Experimental results

[lab-measured] RbBS3 (P21/c, Z = 4, diffraction): conventional cell volume = 466.6 Å³
[lab-measured] H3C3NO (P21/c, Z = 8, 296 K, diffraction): conventional cell volume = 593.8 Å³
[lab-measured] CePdGa3 (Cmcm, 20 atoms per cell, single crystal, single-crystal X-ray diffraction): conventional cell volume = 386.8 Å³
[lab-measured] PrH2 (fluorite, Fm-3m, Z = 4, 298 K): conventional cell volume = 167.8 Å³
[lab-measured] Y2Fe17 (R-3m, hexagonal axes, 57 atoms per cell, 10 K, neutron powder diffraction): conventional cell volume = 777.8 Å³
[lab-measured] CuCrSe2 (R3m, hexagonal axes, 12 atoms per cell): conventional cell volume = 226.2 Å³
[lab-measured] Mg (P63/mmc, 2 atoms per cell): conventional cell volume = 46.11 Å³
[lab-measured] EuBrO (P4/nmm, Z = 2, diffraction): conventional cell volume = 123.4 Å³